| Element | First electron affinity (kJ/mol) |
|---|---|
| chlorine | 349 |
| argon | unbound |
| potassium | 48 |
| calcium | 2.4 |
| scandium | 17 |
| titanium | 7.3 |
| vanadium | 51 |
| chromium | 65 |
| manganese | unbound |
| iron | 15 |